Computed values

hafnon (HfSiO<sub>4</sub>), (Ti<sub>Hf</sub>–N<sub>O</sub>) defect complex by PBE0 → pair binding energy ((N<sub>O</sub>-Ti<sub>Hf</sub>) (q = -3) from N<sub>O</sub> (q = -1) + Ti<sub>Hf</sub> (q = -2), positive if bound) -1.12 eV
orthorhombic ScAlN<sub>2</sub>(010) [wurtzite (10-10)] with a cubic PdCu<sub>3</sub>(100) overlayer by r2SCAN+rVV10 with HSE06 band edges (remark: this method failed a lab check: a barrier's change between two metals on one substrate) → n-type barrier height 2.53 eV, p-type barrier height 1.68 eV
C<sub>10</sub>H<sub>8</sub>N<sub>8</sub> [P-1, #2] by r2SCAN+rVV10 → 2p-projected electron count per C site in the occupied bands 2.5, carbon 2p band centre (filled states only, valence band top at zero) -5.36 eV, 1s-projected electron count per H site in the occupied bands 0.6, hydrogen 1s band centre (filled states only, valence band top at zero) -6.16 eV, 2p-projected electron count per N site in the occupied bands 3.4, nitrogen 2p band centre (filled states only, valence band top at zero) -4.12 eV
BaAuPuTe3 [Cmcm] by r2SCAN+rVV10 → effective hole mass along the crystallographic c axis 0.47 m_0, effective mass of holes in the a direction 0.65 m_0, effective hole mass parallel to b 1.4 m_0
CsCuO [Cmcm, #63] by HSE06 → electronic contribution to the dielectric constant 3.38, optical refractive index 1.84, optical birefringence 0.327, reflectance R (hν < E<sub>g</sub>) 0.087, electronic contribution to the polarizability 7.97 Å³ per formula unit
BaLuCuAlO<sub>5</sub> [P4mm, #99], lattice fixed to that of BaLuCuFeO<sub>5</sub> by MVS → D(E) averaged from about 0.2 eV below to about 0.2 eV above E<sub>F</sub> 0.086 states/eV per atom
Ca<sub>5</sub>Co<sub>3</sub>Si<sub>4</sub>O<sub>16</sub> [P-1, #2] by HSE06 → theoretical band gap 4.58 eV
La<sub>3</sub>ZnIn<sub>2</sub> [P4/mmm, #123], (001)-plane biaxial strain: +2.25% by WC (remark: without LO-TO splitting) → maximum zone-center phonon frequency (no LO-TO splitting) 122 cm^-1
TlPb<sub>2</sub>YCl<sub>8</sub> [P2/m, #10] by r2SCAN+rVV10 → E above hull 78 meV/atom, cohesive energy of the solid 3.73 eV per atom, density 4.36 g/cm³, ΔE<sub>f</sub> with SOC -1.709 eV per atom
CoPt [P-3m1, #164] by PBEsol → D(E) averaged from about 0.2 eV below to about 0.2 eV above E<sub>F</sub> 0.723 states/eV per atom, average Fermi velocity 4.814 10⁵ m/s, spin polarisation near the Fermi level -45.02 %, largest atomic spin magnetic moment 1.838 Bohr magnetons [measured: CoPt (P4/mmm): ordered moment 1.7 μB (for Co, on a powder)]
IrGe<sub>2</sub> [C2/m, #12], neutral V<sub>Ge</sub> center (site 2 of 3), cell size N<sub>atoms</sub> = 36 by HSE12 (remark: doubtful) → D(E) averaged from about 0.4 eV below to about 0.4 eV above E<sub>F</sub> 0.274 states/eV per atom
ZrGeTe [P4/nmm] by r2SCAN → average Zr Bader charge 1.62 e, average Ge Bader charge -0.65 e, average Te Bader charge -0.96 e
Sc<sub>3</sub>GaTe<sub>6</sub> [Cmc2<sub>1</sub>, #36] by r2SCAN+rVV10 → theoretical spin-orbit-corrected direct band-gap energy 0.70 eV
In<sub>3</sub>Te [Imma, #74] by r2SCAN+rVV10 → 5s-projected electron count per In site in the occupied bands 1.3, In 5s-band center vs. E<sub>F</sub> (occupied states) -5.02 eV, 5p-projected electron count per In site in the occupied bands 1.7, 5s-projected electron count per Te site in the occupied bands 1.7, Te 5s-band center vs. E<sub>F</sub> (occupied states) -11.60 eV, 5p-projected electron count per Te site in the occupied bands 4.2
BaSr(SeO3)2 [R-3] by r2SCAN → G-modulus 19.2 GPa, elastic modulus (E) 51.0 GPa, Poisson's ratio σ 0.33, density 4.42 g/cm³, bulk modulus under hydrostatic loading 43.2 GPa, A<sub>U</sub> 1.4
interface between OsB<sub>2</sub> and β-Ga<sub>2</sub>O<sub>3</sub>(100) by r2SCAN with HSE06 band edges (remark: this method failed its lab check) → n-type barrier height 0.27 eV, p-type barrier height 3.92 eV